According to r2SCAN meta-GGA, Y12Ni7 (space group Im-3) has a net magnetic moment of 0.21 μB/atom.

At the HSE06 hybrid DFT level, BeGeN2 (space group Pm, no. 6) shows a calculated band gap of 4.83 eV. In the lab, BeGeN2 (Pmc21) shows a band gap of 4.9 eV (powder, diffuse reflectance).

According to r2SCAN meta-GGA, PtReRh (space group Pnma, no. 62) has a density of 18.69 g/cm³, an energy above competing phases of -3 meV/atom, a cohesive energy of 6.34 eV/atom and a states at Fermi level of 0.63 per eV per atom.

According to r2SCAN+U, YFeO2 (space group R-3m) has a formation energy of -2.63 eV/atom.

At the DFT (PBE) level, Nb7Fe3B8 (space group P6/mmm) shows a largest atomic moment of 1.80 μB and a size of the spin polarisation at Fermi level of 6 %.

At the r2SCAN, from the optical spectrum level, NiSn3Sr (space group I4mm, no. 107) shows a plasma energy of the free electrons of 4.27 eV.

According to MACE-MPA-0 (machine-learned potential), HfN2Zr (space group P4/mmm, no. 123) (in the HfZrC2 lattice) (remark: without LO-TO splitting) has a highest zone-center phonon frequency of 381 cm-1.

According to r2SCAN meta-GGA, LiPt5 (space group P6/mmm) has a lowest optical phonon at the zone centre (negative if imaginary) of -79.10 cm⁻¹.

At the r2SCAN meta-GGA level, Cs2NaLaAs2 (space group Ibam) shows a density of 4.14 g/cm³, an energy above competing phases of 1 meV/atom and a cohesive energy of 2.94 eV/atom.

At the r2SCAN meta-GGA level, Al2Ru (space group P4/mmm, no. 123) shows a volume of 16.7 Å³/atom.

According to r2SCAN meta-GGA, CsCl-type RuSi has a formation energy of -0.64 eV/atom. When RuSi (phase not stated) is measured, the formation enthalpy is -84.098 kJ/mol, or -0.43581 eV/atom.

At the r2SCAN+rVV10 level, Zr7P6Te2 (space group P-3m1) shows a calculated band gap of 0.00 eV.

According to DFT (PBE), NbSiAs (space group P4/nmm) (at 4 GPa) has a density of states within about 0.2 eV of the Fermi level of 0.199 states/eV per atom.

According to r2SCAN meta-GGA, GaN3Sc2 (space group I4/mmm, no. 139) has a volume of 10.9 Å³/atom.

At the DFT (PBEsol) level, β-CuPd (ε_biax = +3% in the (110) plane) shows a calculated band gap of 0.00 eV. In experiments on unstrained CuPd (Pm-3m), the band gap is 0 eV (metallic, no gap).

According to DFT (PBEsol), AlB2-type YB2 (space group P6/mmm) (+2% uniaxial strain along [11-20], other dimensions held) has a lowest optical phonon at the zone centre (negative if imaginary) of 349.2 cm⁻¹, an electron-phonon coupling constant λ of 0.386 and an electrons' mean free path at 300 K of 9.638 nm.

At the DFT (PBEsol) level, RhRu2Ta (space group P4/mmm, no. 123) (remark: without LO-TO splitting) shows a highest zone-center phonon frequency of 218 cm-1.

At the r2SCAN-D4 level, Cu on Al in CHA-type silica with 2 Ge shows a binding of CO of 143 kJ/mol, a binding of N2 of 63.8 kJ/mol, a binding of CO2 of 41.5 kJ/mol and a largest sphere that passes of 3.1 Å.

According to DFT (PBE), the HfSiTa(110) surface (space group Fmmm, no. 69) (d_slab = 8.9 Å) has a mean distance to the nearest neighbour of 2.654 Å, a distance between the film's outermost nuclei of 7.674 Å and a shortest distance between two atoms of 2.543 Å.

At the RPBE level, AlBr2N2Nb (space group Pm, no. 6) (remark: doubtful) shows a hole mass (harmonic mean over directions) of 0.525 m_e.

According to r2SCAN+rVV10, RbAg3TeSe (space group C2/m) has a density of 6.45 g/cm³, an energy above competing phases of 18 meV/atom and a cohesive energy of 3.05 eV/atom.

At the DFT (PBE) level, PtSn4 (space group Ccce, no. 68) shows a net magnetic moment of 0.00 μB/atom.

According to r2SCAN+rVV10, F9Ga2Tl (space group P321, no. 150) has a net magnetic moment of 0.00 μB/atom.

At the r2SCAN+rVV10 with independent particles and r2SCAN+rVV10's gap, at long wavelengths level, Cd2Te3Zn (space group C2, no. 5) shows a long-wave birefringence by independent particles of 0.015 and a long-wave refractive index by independent particles of 2.81.

At the DFT (PBEsol) level, GaPt2SiU (space group P4/nmm, no. 129) shows a mean linear thermal expansion at 300 K in the full quasi-harmonic approximation by PBEsol of 12.8 10⁻⁶/K and a share of the positive part of the expansion at 300 K that modes with a negative Grüneisen parameter cancel, by PBEsol of 0.0 %.

At the DFT-LDA level, AuKTe (space group P63/mmc, no. 194) shows a volume of 28.9 Å³/atom. As measured, it has a volume of 30.36 Å³/atom (diffraction).

According to DFT-LDA, rock-salt HfC (space group Fm-3m) has a density of states within about 0.2 eV of the Fermi level of 0.147 states/eV per atom, a Drude plasma energy (mean over directions) of 3.521 eV and a resistivity times mean free path, ρλ (mean over directions) of 27.09 10⁻¹⁶ Ω m².

According to HSE06 hybrid DFT, CsP2PtRb (space group Cmcm, no. 63) has a calculated least direct gap of 1.67 eV and a calculated band gap with spin-orbit coupling of 1.50 eV.

According to LAK, a sheet of NbOBrI (remark: doubtful) has a hole mass (harmonic mean over directions) of 2.345 m_e.

According to a learned potential, on a structure that the potential relaxed and DFT didn't, AsLaSb (space group Cmce, no. 64) has a volume by a learned potential, on a structure that it relaxed and DFT didn't of 26.98 Å³ per atom, a formation energy by a learned potential, on a structure that it relaxed and DFT didn't of -1.145 eV per atom and an energy above rivals by a learned potential, on a structure that it relaxed and DFT didn't of 28 meV per atom.

At the r2SCAN meta-GGA level, FeMnRb2S4 (space group C2, no. 5) shows a formation energy of -1.11 eV/atom.

At the r2SCAN+U level, Mn3O4 (space group Cmmm, no. 65) shows a density of 4.65 g/cm³ and an energy above competing phases of 110 meV/atom. In the lab, Mn3O4 (hausmannite (alpha), I41/amd) shows a density of 4.84 g/cm³.